{"compound": "Al2 In1 N3", "space_group": "Cmc21, No. 36", "method": "r²SCAN", "CBM effective mass [m_e]": 0.28}
{"compound": "Cs1 Ir1 Se2", "space_group": "R-3m, No. 166", "method": "HSE", "calculated E_gap [eV]": 1.9}
{"compound": "Th3Sn2Te2", "space_group": "I213", "method": "GGA-PBE", "volume [Å^3/atom]": 30}
{"compound": "NaPd3H2", "space_group": "Cmmm", "method": "anisotropic Eliashberg theory in PBEsol", "Tc obtained by solving the anisotropic Eliashberg equations [K]": 0.3}
{"compound": "zirconium(I) bromide", "space_group": "R-3m, No. 166", "method": "r2SCAN+rVV10", "localized surface plasmon resonance quality factor −ε1/ε2 at 633 nm": 0.00, "reflectivity R(λ = 633 nm) [%]": 32, "T_vis (daylight, 10 nm thick film) [%]": 43, "reflectance difference between polarizations at 633 nm [points]": 4, "average interband ε2 from 800 to 2500 nm": 6.3, "average 700–1350 nm optical absorption per particle volume for a small spherical nanoparticle in water [μm² per μm³]": 3.7}
{"compound": "Fe1 Li2 Si1", "space_group": "F-43m, No. 216", "method": "r²SCAN", "density ρ [g/cm³]": 3.23, "energy relative to competing phases [meV per atom]": 146, "E_coh per atom [eV/atom]": 3.23, "electronic density of states at the Fermi level N(EF) [per eV per atom]": 0.40}
{"compound": "CaZn2Sb2", "space_group": "P-3m1", "method": "r²SCAN", "volume [Å^3/atom]": 26, "experiment": "volume = 25.50 Å³/atom (diffraction)"}
{"compound": "zinc-blende gallium monophosphide", "space_group": "F-43m, No. 216", "system": "-1.5% biaxial strain in the (001) plane", "method": "GGA-PBEsol", "CBM effective mass [m_e]": 0.31, "experiment": "unstrained GaP (zincblende, F-43m): electron mass = 0.35 m_e"}
{"compound": "nickel", "space_group": "Fm-3m, No. 225", "system": "(311) facet, 9.5 Å film", "method": "LDA", "density of electronic states g(E) within roughly 0.2 eV on either side of the Fermi level [states/eV per atom]": 1.808, "spin polarization near the Fermi level [%]": -80.97, "max. atomic spin moment ms [μ_B]": 0.755}
{"compound": "Na1 O6 Re2", "space_group": "Fm-3m, No. 225", "method": "r²SCAN", "electron-phonon resistivity at 300 K [μΩ cm]": 5}
{"compound": "ordered AlSe0.5S0.5", "space_group": "P-6m2, No. 187", "method": "PBE+D3(BJ)", "CBM effective mass [m_e]": 0.50}
{"compound": "Li2 Nb1 O6 Ta1", "space_group": "C2, No. 5", "method": "HSE06@PBE", "calculated lowest direct band-gap energy E_dir [eV]": 5.892}